Q: What does GGA-PBEsol give for cubic TiC (strained +1.12% in shear between [110] and [001]) (remark: without LO-TO splitting)?
A: The highest optical phonon frequency at Γ is 547 cm^-1.

Q: What does GGA-PBEsol give for NiCu₂Al₃ (space group P4/mmm, tetragonal) (remark: without LO-TO splitting)?
A: The highest optical phonon frequency at Γ is 370 cm^-1.

Q: What does r²SCAN give for RbHgF₃ (space group P2₁/m, monoclinic) (remark: without LO-TO splitting)?
A: The highest optical phonon frequency at Γ is 557 cm^-1.

Q: What does r²SCAN give for BeThB2O6 (space group P21) (remark: without LO-TO splitting)?
A: The highest optical phonon frequency at Γ is 1172 cm^-1.

Q: What does GFN1-xTB (tight binding) give for InAl2P2As (space group P3m1) (remark: without LO-TO splitting)?
A: The highest optical phonon frequency at Γ is 378 cm^-1.

Q: What does GGA-PBEsol give for delafossite YCuO₂ (space group R-3m, rhombohedral) (remark: without LO-TO splitting)?
A: The highest optical phonon frequency at Γ is 675 cm^-1.

Q: What does GGA-PBEsol give for NbCo₂Al (space group P4/mmm, tetragonal) (remark: without LO-TO splitting)?
A: The highest optical phonon frequency at Γ is 351 cm^-1.

Task: estimate the PET-OMAD-S (machine-learned potential) result for CaAl2Si2-type BaCd₂As₂ (remark: without LO-TO splitting).
Answer: highest optical phonon frequency at Γ 161 cm^-1

Task: estimate the DFT-LDA result for KInSe₂ (space group I4/mcm, tetragonal) (remark: without LO-TO splitting).
Answer: highest optical phonon frequency at Γ 237 cm^-1

Task: estimate the r2SCAN+rVV10 result for NaZnP (space group P4/nmm, tetragonal) (remark: without LO-TO splitting).
Answer: highest optical phonon frequency at Γ 305 cm^-1

Q: What does SevenNet-0 (machine-learned potential) give for rock-salt HfN (space group Fm-3m, cubic) (+3% (001) biaxial strain) (remark: without LO-TO splitting)?
A: The highest optical phonon frequency at Γ is 376 cm^-1.

Task: estimate the PET-OMAD-S (machine-learned potential) result for YScGaN₃ (space group P3m1, trigonal) (remark: without LO-TO splitting).
Answer: highest optical phonon frequency at Γ 627 cm^-1

Task: estimate the GGA-PBEsol result for RuIrAgCu (space group P3m1, trigonal) (remark: without LO-TO splitting).
Answer: highest optical phonon frequency at Γ 259 cm^-1

Task: estimate the SevenNet-l3i5 (machine-learned potential) result for Ti₂NbCN₂ (space group I4mm, tetragonal) (remark: without LO-TO splitting).
Answer: highest optical phonon frequency at Γ 692 cm^-1

Q: What does r2SCAN+D4 give for BiPS₄ (space group P-1, triclinic) (remark: without LO-TO splitting)?
A: The highest optical phonon frequency at Γ is 580 cm^-1.

Task: estimate the r²SCAN result for Cs₂ZrAs₂O₆ (space group P-3m1, trigonal) (remark: without LO-TO splitting).
Answer: highest optical phonon frequency at Γ 752 cm^-1

Q: What does GGA-PBEsol give for ZnO (space group F-43m, cubic) (+1.5% (001) biaxial strain) (remark: without LO-TO splitting)?
A: The highest optical phonon frequency at Γ is 385 cm^-1.
When unstrained ZnO (P63mc) is measured, the highest zone-centre phonon is 551.7 cm⁻¹ (single crystal, 10 K, inelastic neutron scattering).

Task: estimate the GGA-PBEsol result for LiInO₂ (space group I4₁/amd, tetragonal) (+2% (001) biaxial strain) (remark: without LO-TO splitting).
Answer: highest optical phonon frequency at Γ 499 cm^-1

Task: estimate the GGA-PBEsol result for rock-salt TiN ([110] axis strained uniaxially by -2.4%) (remark: without LO-TO splitting).
Answer: highest optical phonon frequency at Γ 565 cm^-1

Q: What does r²SCAN give for LiI (space group Fm-3m, cubic) ([001] axis strained uniaxially by +2%) (remark: without LO-TO splitting)?
A: The highest optical phonon frequency at Γ is 145 cm^-1.
When LiI (Fm-3m) is measured, the highest zone-centre phonon is 144 cm⁻¹ (film, far-infrared transmission).

Task: estimate the GGA-PBEsol result for NbIr2Al (space group P4/mmm) (remark: without LO-TO splitting).
Answer: highest optical phonon frequency at Γ 361 cm^-1

Task: estimate the r2SCAN+rVV10 result for InPS₄ (space group Pc, monoclinic) (remark: without LO-TO splitting).
Answer: highest optical phonon frequency at Γ 582 cm^-1

Q: What does GGA-PBEsol give for InI (space group Cmcm, orthorhombic) (remark: without LO-TO splitting)?
A: The highest optical phonon frequency at Γ is 89 cm^-1.

Task: estimate the GGA-PBEsol result for Ag₂Ga₃ (space group P-3m1, trigonal) (remark: without LO-TO splitting).
Answer: highest optical phonon frequency at Γ 172 cm^-1